{"compound": "orthorhombic Cd2PtO4", "space_group": "#65", "system": "temperature: 300", "method": "Boltzmann equation in PET-OMAD, on a structure that the potential relaxed and DFT didn't", "share of the lattice thermal conductivity that is tunnelling between modes at 300 K by the Boltzmann equation in a learned potential [%]": 2, "share of the heat-carrying phonons' scattering that is by four-phonon collisions at 300 K by the Boltzmann equation in a learned potential [%]": 8, "free path beyond which half of the heat is carried at 300 K by the Boltzmann equation in a learned potential [nm]": 30.3}
{"compound": "Rb2ZrO3", "space_group": "Cmcm", "method": "r²SCAN with spin-orbit coupling, ΔSCF scaled to measurement", "energy of Bi³⁺'s A band in absorption [eV]": 3.04}
{"compound": "trigonal Li6BaZn2", "space_group": "#164", "method": "r²SCAN", "density [g/cm³]": 2.53, "energy above competing phases [meV/atom]": 52, "cohesive energy [eV/atom]": 1.65, "states at Fermi level [per eV per atom]": 0.44}
{"compound": "orthorhombic Ce3Ni2Sn7", "space_group": "#65", "method": "r²SCAN", "density [g/cm³]": 7.84, "energy above competing phases [meV/atom]": -11, "cohesive energy [eV/atom]": 4.28, "states at Fermi level [per eV per atom]": 0.44}
{"compound": "cubic Ca3GeP", "space_group": "#221", "method": "PET-OMat-S (machine-learned potential)", "shear modulus (Hill average) [GPa]": 22.33, "Young's modulus (Hill average) [GPa]": 55.58, "elastic constant C11 [GPa]": 85.13, "elastic constant C12 [GPa]": 11.82, "elastic constant C44 [GPa]": 15.84, "Poisson's ratio (Hill average)": 0.244}
{"compound": "ZrTaRe2", "space_group": "Fm-3m", "method": "r²SCAN", "net magnetic moment [μB/atom]": 0.00}
{"compound": "Pb2NiTeO6", "space_group": "R-3", "method": "r²SCAN+U", "density [g/cm³]": 9.09}
{"compound": "rock-salt calcium monotelluride", "space_group": "#225", "method": "PBEsol", "density [g/cm³]": 4.455, "mean distance to the nearest neighbour [Å]": 3.150, "lattice constant a [Å]": 6.299, "mean distance from the Ca site to its 6 nearest neighbours [Å]": 3.150, "experiment": "density = 4.33 g/cm³ (B1), a = 6.34 Å (rock-salt, 298 K)"}
{"compound": "trigonal Ga2AlP3", "space_group": "#156", "method": "PBEsol", "bulk modulus [GPa]": 86}
{"compound": "Ti2Cd", "space_group": "I4/mmm", "system": "+1.6% biaxial strain in the (001) plane", "method": "PBEsol", "lowest optical phonon at the zone centre (negative if imaginary) [cm⁻¹]": 111.0, "resistivity from phonons at 300 K (in the basal plane) [μΩ cm]": 43.07, "resistivity from phonons at 300 K (along c) [μΩ cm]": 41.69, "electron-phonon coupling constant λ": 0.475, "electrons' mean free path at 300 K [nm]": 5.644}
{"compound": "tetragonal Rh2AlH2", "space_group": "#139", "system": "(105) surface", "method": "PBE", "surface energy [J/m2]": 1.38}
{"compound": "gamma-titanium monoaluminide", "space_group": "#123", "system": "-2.4% uniaxial strain parallel to [110]", "method": "LDA", "volume [Å³/atom]": 15.3}
{"compound": "rhombohedral RbO3Cl", "space_group": "#160", "method": "r²SCAN", "density [g/cm³]": 3.278, "mean distance to the nearest neighbour [Å]": 1.805, "lattice constant a [Å]": 6.066, "mean distance from the Cl site to its 3 nearest neighbours [Å]": 1.494, "experiment": "density = 3.184 g/cm³ (293 K), a = 6.09, c = 8.13 Å (G0_7 type)"}
{"compound": "tetragonal LiAg2VO4", "space_group": "#121", "method": "HSE06", "calculated band gap [eV]": 2.87}
{"compound": "EuO2H", "space_group": "R-3m", "method": "PBE", "largest atomic moment [μB]": 6.03, "magnetisation [T]": 1.32, "size of the spin polarisation at Fermi level [%]": 100, "lead of parallel spins over the best other order [meV per magnetic atom]": 25}
{"compound": "antifluorite dimagnesium silicide", "method": "HSE06@PBE", "calculated smallest direct gap [eV]": 2.561, "experiment": "smallest direct gap = 2.17 eV (roughly, at 77 K, by reflectivity)"}
{"compound": "cubic KNaS", "space_group": "#215", "method": "r²SCAN", "density [g/cm³]": 1.85, "energy above competing phases [meV/atom]": 65, "cohesive energy [eV/atom]": 2.86}
{"compound": "monoclinic Cu3O4", "space_group": "#14", "method": "PBE", "density [g/cm³]": 5.52, "cohesive energy [eV/atom]": 3.78, "states at Fermi level [per eV per atom]": 0.44}
{"compound": "orthorhombic Sr2Pr5Pt7", "space_group": "#62", "method": "r²SCAN+rVV10", "spin polarisation of the current, negative for the minority spin [%]": 0.0, "root-mean-square Fermi velocity [10⁵ m/s]": 3.37, "resistivity times mean free path [10⁻¹⁶ Ω m²]": 28.6, "resistivity times mean free path, along the best axis [10⁻¹⁶ Ω m²]": 20.3, "highest plasma frequency of any direction [eV]": 3.02}
{"compound": "NaInSe2", "space_group": "R-3m", "method": "HSE06@PBE", "calculated band gap [eV]": 1.81}
{"compound": "tetragonal TiAg2Al", "space_group": "#99", "method": "PBEsol", "volume [Å³/atom]": 16.1}
{"compound": "trigonal CdHgSTe", "space_group": "#156", "system": "(11-20) surface, 8.7 Å thick film", "method": "PBEsol", "surface energy [J/m2]": 0.14}
{"compound": "rhombohedral KYS2", "space_group": "#166", "method": "HSE06", "calculated band gap [eV]": 3.29, "experiment": "KYS2 (R-3m): band gap = 4.01 eV (doped, band edge in photoluminescence excitation)"}
{"compound": "tetragonal Na3Tl", "space_group": "#139", "method": "r²SCAN", "density [g/cm³]": 3.87, "energy above competing phases [meV/atom]": 9, "cohesive energy [eV/atom]": 1.43, "states at Fermi level [per eV per atom]": 0.54}